When SnKSb (space group No. 186) is calculated with PET-OMAD-S (machine-learned potential), the incompressibility is 22 GPa.

When GaTh3N (space group No. 221) is calculated with r2SCAN, the incompressibility is 100 GPa.

When TaZr2B6 (space group No. 166) is calculated with PBE, the incompressibility is 261 GPa.

When AlGa2N3 (space group No. 156) is calculated with PBEsol, the incompressibility is 193 GPa.

We ran PBEsol on C40 CrSi2 and found that its incompressibility is 211 GPa. Measurements on it find a bulk modulus of 172 GPa (single crystal).

We ran PBEsol on NiAs-type NiBi (space group P63/mmc) and found that its incompressibility is 106 GPa.

When Li2CN2 (space group No. 139) ((001) biaxial strain, ε = -1.5%) is calculated with PBEsol, the incompressibility is 56 GPa.

When BeLiAs (space group No. 129) is calculated with PBEsol, the incompressibility is 57 GPa.

When CuZrGe (space group No. 62) is calculated with r2SCAN, the incompressibility is 146 GPa.

When CoNaGeO4 (space group No. 2) (non-spin-polarized) is calculated with r2SCAN, the incompressibility is 105 GPa.

When AlRh (space group No. 166) is calculated with PBEsol, the incompressibility is 213 GPa.

We ran r2SCAN on Al3CuNi2Y3 (space group No. 189) and found that its incompressibility is 96 GPa.

We ran PBEsol on cubic perovskite RbZnF3 (space group Pm-3m) and found that its incompressibility is 79 GPa.

When AlCuPt (space group No. 156) is calculated with PET-OMat-S (machine-learned potential), the incompressibility is 144 GPa.

We ran PBEsol on PtRhRu2 (space group No. 99) and found that its incompressibility is 316 GPa.

When Ca4SrBaF12 (space group No. 12) is calculated with PET-MAD-S 1.6+D3(BJ) (machine-learned potential), the incompressibility is 80 GPa.

We ran r²SCAN+rVV10 on orthorhombic TlI and found that its incompressibility is 19 GPa. Experiment gives it a bulk modulus of 17.1 GPa.

When KTeOF3 (space group No. 86) is calculated with r2SCAN, the incompressibility is 25 GPa.

When HgTlSi5As3 (space group P3m1) is calculated with r²SCAN+rVV10, the incompressibility is 28 GPa.

When NbW2Ta (space group No. 47) is calculated with PBEsol, the incompressibility is 259 GPa.

When Ra2HgBi2 (space group Cmc21) is calculated with r²SCAN+rVV10, the incompressibility is 28 GPa.

We ran r2SCAN on ScPt (space group Pnma) and found that its incompressibility is 130 GPa.

When TiHfGe2 (space group No. 123) is calculated with PBEsol, the incompressibility is 120 GPa.

We ran PET-OMat-S (machine-learned potential) on CsCl-type AuMg and found that its incompressibility is 81 GPa.